DFT results

formula & space group & case & functional & remark & result & experiment \\
\hline
2H-SnS2 & - & - & r2SCAN+D3(BJ) & - & calculated maximum bandgap in the neighbourhood of the Fermi energy 1.754 eV; calculated E_LUMO − E_HOMO 1.754 eV & band gap 2.2 eV (CdI2 type, berndtite) \\
La2NiSn3 & Pmm2 & - & r2SCAN & - & La-5d N(E_F) per eV per La atom 0.75; La-4f N(E_F) per eV per La atom 0.054; Ni-3d N(E_F) per eV per Ni atom 0.33; Sn-5s N(E_F) per eV per Sn atom 0.014; Sn-5p N(E_F) per eV per Sn atom 0.14 & - \\
Ni5MnGe & #123 & - & r2SCAN & - & DOS at E_F 0.69 per eV per atom & - \\
PtTa & #129 & +3% biaxial strain parallel to (100), zero out-of-plane strain & MS-B86bl & - & density of states N(E) averaged over approximately E_F ± 0.2 eV 0.462 states/eV per atom; mean Fermi speed 5.662 10⁵ m/s; strain energy per atom 45.31 meV atom⁻¹; average in-plane normal stress (+ tensile, − compressive) 13.72 GPa & - \\
CuCs3Br5 & #72 & - & r2SCAN+rVV10 & - & hole effective mass along c 2.3 mₑ; m_h* (∥ b) 2.4 mₑ; a-axis hole effective mass 7.1 mₑ & - \\
Ni6RuZn & P-6m2 & - & r2SCAN & - & shear modulus of elasticity 83 GPa; tensile modulus 218 GPa & - \\
BiKTe2 & #166 & - & r2SCAN+rVV10 & - & rms displacement of K along c at 298 K 0.142 angstrom; rms thermal displacement of K atoms normal to the c axis at 298 K 0.153 angstrom; rms displacement of Bi along c at 298 K 0.134 angstrom; rms thermal displacement of Bi atoms normal to the c axis at 298 K 0.119 angstrom; rms displacement of Te along c at 298 K 0.118 angstrom; rms thermal displacement of Te atoms normal to the c axis at 298 K 0.119 angstrom & - \\
CsGeF3 & #11 & - & PBEsol & - & average electronic part of the relative permittivity 2.459; isotropically averaged refractive index n(λ → ∞) 1.568 & - \\
Sr6YGa(BO3)6 & R-3 & (31-42) surface, ending in Sr (out of Sr3B3O4) over O, half a plane of O, half a plane of O, Sr2B3O4 (out of Sr3B3O4) and 2 O & r2SCAN & - & change in distance of the outermost Sr atoms from the slab midplane on relaxation -0.24 angstrom & - \\
Al4Ti2Zr3 & #12 & - & r2SCAN & - & shear modulus of elasticity 66.5 GPa; tensile modulus 165 GPa; Poisson's ratio ν 0.24; calculated density 4.69 g/cm3; B 105 GPa; A_U 0.62 & - \\
orthorhombic InLiS2 & - & - & r2SCAN & - & average on-site IFC (Li) 46 N/m; average on-site IFC (In) 167 N/m; average on-site IFC (S) 124 N/m & - \\
GeTe2O6 & #14 & Pm_{Te} defect, growth conditions most conducive to defect formation & r2SCAN with HSE06 band edges & further charges may be stable & formation energy (E_F = E_g/2) 2.67 eV & - \\
CrTeSe4 & #10 & - & r2SCAN+rVV10 & - & rms atomic displacement of chromium per Cartesian direction at 298 K 0.091 angstrom; rms atomic displacement of tellurium per Cartesian direction at 298 K 0.101 angstrom; rms atomic displacement of selenium per Cartesian direction at 298 K 0.100 angstrom & - \\
θ-CuAl2 & - & -2.4% (100) biaxial strain & SevenNet-0 (machine-learned potential) & - & volume 14.6 Å3/atom & unstrained CuAl2 (I4/mcm): volume 14.96 Å³/atom (diffraction) \\
LiBO2 & I-42d & interstitial Li & HSE06 & - & (+1/0) charge transition level above the VBM 9.08 eV; (+1/0) charge transition level below the CBM 0.13 eV & - \\
SnMg2Ca2Ge & #74 & - & LDA & - & formation energy from the elements -0.56 eV per atom & - \\
YSi(010)/MgCl2(0001) interface & - & - & r2SCAN+rVV10 & - & shortest interatomic distance across the interface 3.11 angstrom; interface dipole 0.59 eV & - \\
AgYBaSe3 & #63 & Zr_{Y} defect, growth conditions most conducive to defect formation & r2SCAN+rVV10 with HSE06 band edges & further charges may be stable & formation energy (E_F = E_g/2) 0.73 eV & - \\
alpha-Nb2C & #62 & - & r2SCAN+SOC & The undoped crystal's own electrons and holes change the coefficient by 10 μV/K or more up to 10²¹ per cm³ at 300 K, up to 10²¹ at 600 K and up to 10²¹ at 900 K, and the second set's often at heavier doping and lower temperature too. Those values, of which some even have their sign reversed, hang on the overlap, and on giving electrons and holes the same relaxation time. r2SCAN can close a real gap & Seebeck coefficient α at 300 K without doping -29 uV/K; Seebeck coefficient α at 600 K without doping -45 uV/K; Seebeck coefficient α at 900 K without doping -49 uV/K & - \\
monolayer BiOCl on Sc(0001) & - & - & r2SCAN+rVV10 & the sheet didn't stay whole & work per unit area to rigidly separate the interface 5.07 J/m^2; interlayer spacing at the contact 1.81 angstrom; work function Φ of the contact 3.67 eV; vacuum level shift on adding the 2D layer 1.09 eV & - \\
Mn11Pd21 & P4/mmm & at 600 K & r2SCAN & metallic, and in good metals electrons carry most of the heat; the lattice part leaves out scattering by electrons, so may be too high & lattice thermal conductivity κ_L in the a direction 2.1 W/m-K; κ_lat (b axis) 2.1 W/m-K; κ_ph ∥ c 2.5 W/m-K & - \\
Ni3Sr2 & #64 & - & r2SCAN & - & average Sr Bader charge 1.20 e; average Ni Bader charge -0.80 e & - \\
Zn3Au2Sr3 & #63 & (021) surface & r2SCAN & - & specific surface energy 0.63 J/m^2 & - \\
MgCa2BaSi2O8 & #147 & Li_{Mg} defect, growth conditions most conducive to defect formation & r2SCAN with HSE06 band edges & further charges may be stable & formation energy (charge -1, Fermi level at VBM) 2.83 eV & - \\
TaSr2O3N & #71 & - & r2SCAN & - & C44 66.8 GPa; C55 66.4 GPa; C66 85.8 GPa & - \\
Y4Se2S & #166 & - & r2SCAN+rVV10 & - & n(Y 4d) per atom summed over filled states 2.1; centre of gravity of the occupied Y 4d states with respect to the Fermi energy -3.00 eV; n(Se 4p) per atom summed over filled states 4.6; centre of gravity of the occupied Se 4p states with respect to the Fermi energy -4.91 eV; n(S 3p) per atom summed over filled states 4.6; centre of gravity of the occupied S 3p states with respect to the Fermi energy -5.73 eV & - \\
C21H14BrClN2 & #2 & Se_{Cl} defect & r2SCAN+rVV10 with HSE06 band edges & - & ZPL position for hole capture by a center of charge -1 2.27 eV; relaxation energy for hole capture in charge state -1 0.13 eV; mean energy of the phonons coupled to hole capture by a centre of charge -1 81 meV; ΔE_b (classical, nonradiative hole capture, q = -1) 8.44 eV; emission peak energy for radiative hole capture in charge state -1 2.13 eV; emission FWHM at 300 K for hole capture in charge state -1 0.26 eV & - \\
PuEuF6 & #166 & - & r2SCAN+U & - & n(Eu 5d) per atom summed over filled states 0.7; centre of gravity of the occupied Eu 5d states with respect to the Fermi energy -5.70 eV; n(Eu 4f) per atom summed over filled states 6.5; centre of gravity of the occupied Eu 4f states with respect to the Fermi energy -0.81 eV; n(Pu 6d) per atom summed over filled states 0.9; centre of gravity of the occupied Pu 6d states with respect to the Fermi energy -5.81 eV & - \\
rocksalt BiHo & - & - & r2SCAN+SOC & The undoped crystal's own electrons and holes change the coefficient by 10 μV/K or more up to 10²¹ per cm³ at 300 K, up to 10²¹ at 600 K and up to 10²¹ at 900 K, and the second set's often at heavier doping and lower temperature too. Those values, of which some even have their sign reversed, hang on the overlap, and on giving electrons and holes the same relaxation time. r2SCAN can close a real gap. In the DFT code and without spin-orbit coupling, HSE06 gives these bands no gap & intrinsic charge-carrier density (n_i, 300 K) 6.3e+20 cm⁻³; intrinsic charge-carrier density (n_i, 600 K) 6.5e+20 cm⁻³; intrinsic charge-carrier density (n_i, 900 K) 6.7e+20 cm⁻³ & - \\
Hf2ON2 & #1 & - & r2SCAN & - & effective mass of holes at an angle of 9° to [110] 1.6 mₑ; effective mass of holes at an angle of 21° to [101] 4.0 mₑ; effective mass of holes at an angle of 18° to [1−1−1] 5.2 mₑ & - \\
Pt5AlGa & P4/mmm & - & HSE06 & - & calculated band gap 0.00 eV & - \\
LiTiNO & Pmmn & - & TASK & - & calculated min. direct gap 1.680 eV & - \\